AsO5P (C2/c, #15)
functional: r²SCAN
r2SCAN-calculated gap in the absence of spin-orbit effects: 3.56 eV

Ga3LaZn3 (P21/m, #11)
functional: r²SCAN
second-order elastic constant C44: 66.1 GPa
second-order elastic constant C55: 47.0 GPa
second-order elastic constant C66: 22.8 GPa
second-order elastic constant C15: -0.1 GPa
second-order elastic constant C25: -1.2 GPa
second-order elastic constant C35: -3.8 GPa

amorphous Si–Ba–Al–O–N (31 at.% Si, 7.2 at.% Ba, 4.2 at.% Al, 21.3 at.% O and 36.2 at.% N)
functional: r²SCAN
remark: a learned potential made the glass
static relative permittivity εr: 9.510

amorphous Sb4TeS5
functional: r2SCAN+rVV10
remark: a learned potential made the glass
harmonic phonon specific heat at 100 K: 0.213 kJ/(kg K)
harmonic phonon specific heat at 150 K: 0.257 kJ/(kg K)
harmonic phonon specific heat at 200 K: 0.281 kJ/(kg K)
harmonic phonon specific heat at 250 K: 0.294 kJ/(kg K)
harmonic phonon specific heat at 300 K: 0.302 kJ/(kg K)
harmonic phonon specific heat at 400 K: 0.310 kJ/(kg K)

Cd2Se3TeZn2 (C2, #5)
functional: B1WC
theoretical energy gap: 1.6 eV

Al2BeO4 (Fd-3m, #227)
functional: LDA
atomic volume: 8 Å3/atom
expt.: Al2BeO4 (Pnma): volume = 8.12 Å³/atom (298 K, diffraction)

Ba2SrB2S6 (C2/m)
functional: r2SCAN+rVV10
barium electric field gradient (Vzz): 5.11 ×10²¹ V/m²
Ba-site field-gradient asymmetry parameter: 0.02
unsigned quadrupole coupling constant (QCC) of Ba: 29.2 MHz
highest pure quadrupole resonance frequency of barium: 14.6 MHz
strontium electric field gradient (Vzz): -5.50 ×10²¹ V/m²
Sr-site field-gradient asymmetry parameter: 0.49

Bi3GaS6 (Cmc21, #36), (0 1 0) face, terminated by 2 S, with S and 3 Bi beneath, from the bulk band edges
functional: r2SCAN+rVV10
E_vac − E_CBM: 4.7 eV

Hf2PdSi2 (Immm, #71)
functional: HSE
bulk modulus K: 171 GPa

CdKN3O6 (R3, #146)
functional: vdW-DF-cx
single-crystal elastic constant C33: 44.31 GPa
single-crystal elastic constant C44: 20.85 GPa
polycrystalline Poisson's ratio ν (Hill average): 0.322
polycrystalline longitudinal elastic wave velocity vl: 4.080 km/s
transverse acoustic velocity vT in polycrystalline form: 2.092 km/s
ΘD (elastic): 291.7 K

AlFe4Sc (F-43m, #216), (1 1 0) face, ScFe2Al-terminated, with 2 Fe beneath
functional: r²SCAN
work function φ: 3.7 eV

O5Pb3Ti (P21, #4)
functional: r2SCAN+rVV10
ρ_calc: 8.02 g/cm^3
ΔE vs. competing phases: 47 meV per atom
crystal binding energy relative to isolated atoms: 5.13 eV/atom

MnNi4Pt3 (P4/mmm, #123), (001) biaxial strain, ε = -1%
functional: GGA-PBEsol
remark: not the ground state
lattice constant a: 2.658 Å
lattice parameter c: 14.12 Å
ρ_calc: 14.56 g/cm^3
mean distance to the closest neighbouring atom: 2.559 Å
min. Pt–1NN distance: 2.599 Å
longest center-to-vertex distance in the Pt coordination polyhedron: 2.658 Å

Bi2CuF12 (P-1, #2)
functional: r2SCAN+rVV10
hole effective mass at 18° from the normal to the bc plane: 2.2 m_0
hole effective mass at 18° from the b axis: 17 m_0
hole effective mass at 8 degrees from the direction perpendicular to the ab plane: 34 m_0

As3BiP2Y6 (C2/m, #12)
functional: r2SCAN+rVV10
formation energy per atom: -1.7 eV/atom

K2Pb(SO4)2 (R-3m), N on O's site, site 6c at 0 0 0.33, in the growth that favours it most
functional: r2SCAN with HSE06 band edges
midgap formation energy: 2.79 eV